Computed values

| crystal | symmetry | system | measured | theory | calculated band-gap energy [eV] |
|---|---|---|---|---|---|
| Ga2AlAsSe3 | Cm | - | - | DD-RSH-CAM with spin-orbit coupling | 1.6 |
| CaFeCmHfO6 | F-43m, No. 216 | - | - | r2SCAN+U | 2.4 |
| CaMnSe2 | P-3m1, No. 164 | - | - | HSE06 | 2.6 |
| Fe2PdBr8 | C2/m, No. 12 | - | - | HSE06 | 2.4 |
| NbPt2Ge3 | Pm, No. 6 | - | - | HSE06 | 0.0 |
| Ta4FeRh | - | (101) surface slab, thickness ≈ 8 Å, Ru substituted for the outermost Fe | - | HSE06 | 0.0 |
| RhNiCu2Al4 | Amm2, No. 38 | - | - | optPBE-vdW | 0.0 |
| SrMnOS | Cmc2_1, No. 36 | - | - | HSE06 | 3.6 |
| CeHO | R-3m, No. 166 | - | - | HSE06 | 2.5 |
| tetragonal CaTiO3 | I4/mcm | +2.4% uniaxial strain along [100], other dimensions held | unstrained CaTiO3 (Pnma): band gap = 3.6 eV (approximate) | GW (G0W0@r2SCAN) | 3.8 |
| BaCu2Se2 | I4/mmm, No. 139 | - | BaCu2Se2 (Pnma): band gap = 1.63 eV (diffuse reflectance) | HSE06 | 1.2 |
| TiTaO4 | P-421m | - | - | r2SCAN+U | 1.3 |